First-principles data

At the r²SCAN+D4 level, RbK3Br4 [Cmmm] (with the lattice vectors of K3RbCl4) shows a total (electronic + ionic) dielectric constant of 4.0.
According to r²SCAN + spin-orbit coupling, holes in In3ScY2Se6 [C2/m] (remark: The undoped crystal's own electrons and holes change the coefficient by 10 μV/K or more up to 10¹⁸ per cm³ at 900 K, and the second set's often at heavier doping and lower temperature too. Those values hang on the gap, and on giving electrons and holes the same relaxation time. r2SCAN usually makes a gap too narrow. HSE06 gives these bands a gap of 0.95 eV) has a thermoelectric power at 300 K and a carrier density of 1e+18 cm⁻³ of 318 uV/K, a thermoelectric power at 300 K and a carrier density of 1e+19 cm⁻³ of 140 uV/K and a thermoelectric power at 300 K and a carrier density of 1e+20 cm⁻³ of 39 uV/K.
At the r²SCAN+rVV10 level, UPbCs2S4 [P2/m] shows an average Bader volume of Cs of 36.9 Å3, an average Bader volume of Pb of 25.3 Å3, an average Bader volume of U of 20.4 Å3 and an average Bader volume of S of 31.6 Å3.
At the DFT (r2SCAN) level, Pd12GeBi3 [P4/mmm] shows an average Bader volume of Pd of 16.3 Å3, an average Bader volume of Ge of 13.8 Å3 and an average Bader volume of Bi of 18.9 Å3.
At the DFT (r2SCAN) level, CoMgC [P63/mmc] shows an atomic volume of 11.4 Å³ per atom.
According to r²SCANh, gamma-silver tungstate has a calculated Eg (direct) of 3.03 eV. Experimentally, it has a band gap of 3.21 eV (powder, diffuse reflectance).
According to DFT (PBEsol), Na2LaSbTe4 [P2/m] has a ΔHf of -0.88 eV atom⁻¹.
According to r²SCAN+rVV10, I4/mcm Hf2Ge(112) on Pmc21 AlGaN2(010) [wurtzite (10-10)] has a shortest interatomic distance across the interface of 2.09 Å and an interface dipole potential of -0.342 eV.
At the DFT (r2SCAN) level, HfMnCuS4 [Imma] shows a mean phonon frequency of 200 cm⁻¹, a Debye temperature ΘD based on the mean phonon frequency ⟨ω⟩ of 384 K, a largest phonon DOS gap of 0 cm⁻¹, a zero-point energy (ZPE) of 37.3 meV/atom and a specific heat cv at 298 K of 0.375 J g⁻¹ K⁻¹.
At the RPA@r²SCAN level, Au2Ag3 [C2/m] shows a ΔHf of -0.05 eV atom⁻¹.
At the DFT (r2SCAN) level, UTlSbO6 [Imma] shows an average Bader volume of Tl of 35.5 Å3, an average Bader volume of U of 14.2 Å3, an average Bader volume of Sb of 8.9 Å3 and an average Bader volume of O of 15.8 Å3.
According to r²SCAN+U, WCoZn2O6 [R3] has a Néel temperature of 11 K, a magnetic transition temperature (MFA) of 13 K, a ΘCW of -15 K, a magnon bandwidth W of 2.5 meV, a maximum magnon velocity of 1.7 km s⁻¹ and a minimum magnon velocity v_min of 1.2 km s⁻¹.
At the r²SCAN+rVV10 with HSE06 band edges level, Sn vacancy in ZrSnS3 [Pnma] (remark: further charges may be stable) shows an E(2+/0) - E_VBM of 0.20 eV, an E_CBM - E(2+/0) of 1.33 eV, an E(0/2−) - E_VBM of 0.48 eV and an E_CBM - E(0/2−) of 1.05 eV.
According to r²SCAN+U, IrNiO4 [P-421m] (remark: not an altermagnet) has a spin polarisation of the current along its most favourable direction of 0.00 %, a maximum altermagnetic spin splitting of 0.00 eV and an average altermagnetic spin splitting of 0.000 eV.
According to DFT (r2SCAN), CaLaCrVO6 [Pc] has a ΔHf of -3.09 eV atom⁻¹.
At the r²SCAN+U level, goethite (iron oxyhydroxide) [Pnma] shows a magnetization M of 0.00 μB per atom.